DFT results

Calculations on hcp yttrium with GGA-PBE yield a lowest optical-branch frequency at the BZ center (negative for an imaginary mode) of 88.18 1/cm.
Experimentally, TaN (hexagonal) has a resistivity of 135 μΩ cm (293 K) and a resistivity of 128 μΩ cm (298 K). With GGA-PBEsol, we obtain for hexagonal TaN (tantalum nitride) in P6₃/mmc, No. 194 a lowest optical-branch frequency at the BZ center (negative for an imaginary mode) of 121.8 1/cm, a phonon contribution to the basal-plane electrical resistivity at room temperature of 24.13 μΩ-cm, a phonon-limited electrical resistivity ρc at room temperature of 15.60 μΩ-cm, an electron-phonon coupling parameter of 0.183 and an electron mean free path (EMFP) at room temperature of 15.27 nm.
In experiments on GaN (P63mc), the thermal conductivity is 2 W/(cm K) (single crystal, 1e+18 carriers per cm³, in the basal plane, 298 K, n-type, laser flash) and the thermal conductivity is 2 W/(cm K) (single crystal, 1e+18 carriers per cm³, along c, 298 K, n-type, laser flash). In experiments on unstrained GaN (P63mc), the thermal conductivity is 230 W/(m K) (295 K). With GGA-PBEsol, we obtain for wurtzite GaN in P63mc (-3% uniaxial strain along [0001]) a lowest optical-branch frequency at the BZ center (negative for an imaginary mode) of 139.2 1/cm, a mean phonon thermal conductivity κph at a temperature of 300 K of 239.1 W/m·K, a κ_lat ⊥ c at room temperature of 238.8 W/m·K, a c-axis lattice thermal conductivity at room temperature of 239.7 W/m·K and an isotropic average of the lattice thermal conductivity tensor at room temperature in the absence of isotopic disorder of 319.8 W/m·K.
Calculations on hexagonal TaVN₂ in P-6m2, No. 187 with MACE-MPA-0 (machine-learned potential) yield a lowest optical-branch frequency at the BZ center (negative for an imaginary mode) of 144.2 1/cm.
Experiment gives unstrained TiB2 (P6/mmm) a resistivity of 6.6 μΩ cm (single crystal, 298 K) and a resistivity of 6.5 μΩ cm (single crystal, along c, 293 K). Calculations on AlB2-type titanium diboride (+2% biaxial strain in the (0001) plane) with r²SCAN yield a lowest optical-branch frequency at the BZ center (negative for an imaginary mode) of 502.6 1/cm, a phonon contribution to the basal-plane electrical resistivity at room temperature of 7.509 μΩ-cm, a phonon-limited electrical resistivity ρc at room temperature of 8.782 μΩ-cm, an electron-phonon coupling parameter of 0.111 and an electron mean free path (EMFP) at room temperature of 37.41 nm.
Calculations on hexagonal TaMoC₂ in P-6m2, No. 187 with r²SCAN yield a lowest optical-branch frequency at the BZ center (negative for an imaginary mode) of 152.2 1/cm, a phonon contribution to the basal-plane electrical resistivity at room temperature of 29.08 μΩ-cm, a phonon-limited electrical resistivity ρc at room temperature of 89.35 μΩ-cm, an electron-phonon coupling parameter of 0.760 and an electron mean free path (EMFP) at room temperature of 3.244 nm.
Calculations on ZrMoNb2N4 in P-6m2 with GGA-PBEsol yield a lowest optical-branch frequency at the BZ center (negative for an imaginary mode) of 105.2 1/cm, a phonon contribution to the basal-plane electrical resistivity at room temperature of 36.91 μΩ-cm, a phonon-limited electrical resistivity ρc at room temperature of 235.7 μΩ-cm, an electron-phonon coupling parameter of 0.705 and an electron mean free path (EMFP) at room temperature of 3.001 nm.
With GGA-PBEsol, we obtain for PbBrI in F-43m (at 4 GPa) a lowest optical-branch frequency at the BZ center (negative for an imaginary mode) of 74.90 1/cm.
Calculations on trigonal Al₃P₂As in P3m1, No. 156 with LDA yield a lowest optical-branch frequency at the BZ center (negative for an imaginary mode) of 75.98 1/cm.
Calculations on tetragonal Ga₄PAsSb₂ in I-42m, No. 121 with PET-OMat-S+D3(BJ) (machine-learned potential) yield a lowest optical-branch frequency at the BZ center (negative for an imaginary mode) of 63.65 1/cm.
Calculations on LaIrP in I41md with PET-OMAD-S (machine-learned potential) yield a lowest optical-branch frequency at the BZ center (negative for an imaginary mode) of -26.88 1/cm.
As measured, AuGa2 (fluorite, Fm-3m) at ambient pressure has an electron–phonon coupling constant of 0.442 (single crystal, by McMillan's formula, from measured Tc, assuming mu* = 0.1). With r²SCAN, we obtain for AuGa2 in Fm-3m (at 5 GPa) a lowest optical-branch frequency at the BZ center (negative for an imaginary mode) of 154.0 1/cm, an electron-phonon coupling parameter of 0.513 and an electron mean free path (EMFP) at room temperature of 12.55 nm.
Calculations on trigonal TiS₂ (titanium disulfide) in P-3m1, No. 164 (+0.5% biaxial strain in the (0001) plane) with PBE+D3(BJ) yield a lowest optical-branch frequency at the BZ center (negative for an imaginary mode) of 160.5 1/cm.
With GGA-PBEsol, we obtain for tetragonal AlPO₄ (aluminum phosphate) in I-4, No. 82 (at 12 GPa) a lowest optical-branch frequency at the BZ center (negative for an imaginary mode) of 210.2 1/cm, a mean phonon thermal conductivity κph at a temperature of 300 K of 14.33 W/m·K, a κ_lat ⊥ c at room temperature of 11.54 W/m·K, a c-axis lattice thermal conductivity at room temperature of 19.90 W/m·K and an isotropic average of the lattice thermal conductivity tensor at room temperature in the absence of isotopic disorder of 14.34 W/m·K.
Calculations on Pt3Cu4Al5 in Cmm2 with SevenNet-0 (machine-learned potential) (remark: doubtful: it relaxed to a cell whose proportions differ from the given one's by over 8%) yield a lowest optical-branch frequency at the BZ center (negative for an imaginary mode) of -113.8 1/cm.
Calculations on tetragonal TiW₂ in I4/mmm, No. 139 with PET-OMAD-S (machine-learned potential) yield a lowest optical-branch frequency at the BZ center (negative for an imaginary mode) of 163.5 1/cm.
With PET-OMat-S+D3(BJ) (machine-learned potential), we obtain for YScIn2N4 in R3m a lowest optical-branch frequency at the BZ center (negative for an imaginary mode) of 88.32 1/cm, a mean phonon thermal conductivity κph at a temperature of 300 K of 7.240 W/m·K, a κ_lat ⊥ c at room temperature of 8.030 W/m·K and an isotropic average of the lattice thermal conductivity tensor at room temperature in the absence of isotopic disorder of 7.243 W/m·K.
Calculations on tetragonal barium peroxide (-1.2% biaxial strain in the (001) plane) with GGA-PBEsol yield a lowest optical-branch frequency at the BZ center (negative for an imaginary mode) of 168.4 1/cm.
Calculations on trigonal Cd₂AsCl in P3m1, No. 156 (-2.4% biaxial strain in the (0001) plane) with CHGNet 0.3.0 (machine-learned potential) yield a lowest optical-branch frequency at the BZ center (negative for an imaginary mode) of 18.47 1/cm.
With GGA-PBEsol, we obtain for trigonal AlBPSb in P3m1, No. 156 a lowest optical-branch frequency at the BZ center (negative for an imaginary mode) of 83.56 1/cm.
With GGA-PBEsol, we obtain for an atomically thin sheet of HfTe₃ (hafnium tritelluride) (remark: doubtful: the k-mesh, or the interpolation on it, may be too coarse) a lowest optical-branch frequency at the BZ center (negative for an imaginary mode) of -100.5 1/cm.
With GGA-PBEsol, we obtain for TaNbC in P3m1 a lowest optical-branch frequency at the BZ center (negative for an imaginary mode) of 148.2 1/cm.
In experiments on unstrained ZnO (P63mc), the thermal conductivity is 60 W/(m K) (ceramic, 298 K, 0.5% porosity) and the thermal conductivity is 54 W/(m K) (single crystal, along c, 300 K). In experiments on unstrained ZnO (wurtzite, P63mc), the thermal conductivity is 60 W/(m K) (in the basal plane). Calculations on ZnO (zinc oxide) (-2% uniaxial strain along [0001]) with GGA-PBEsol yield a lowest optical-branch frequency at the BZ center (negative for an imaginary mode) of 93.22 1/cm, a mean phonon thermal conductivity κph at a temperature of 300 K of 46.80 W/m·K, a κ_lat ⊥ c at room temperature of 44.80 W/m·K, a c-axis lattice thermal conductivity at room temperature of 50.81 W/m·K and an isotropic average of the lattice thermal conductivity tensor at room temperature in the absence of isotopic disorder of 52.07 W/m·K.
Calculations on TiCuAl4 in I4/mmm with EAM (force field) yield a lowest optical-branch frequency at the BZ center (negative for an imaginary mode) of -115.9 1/cm.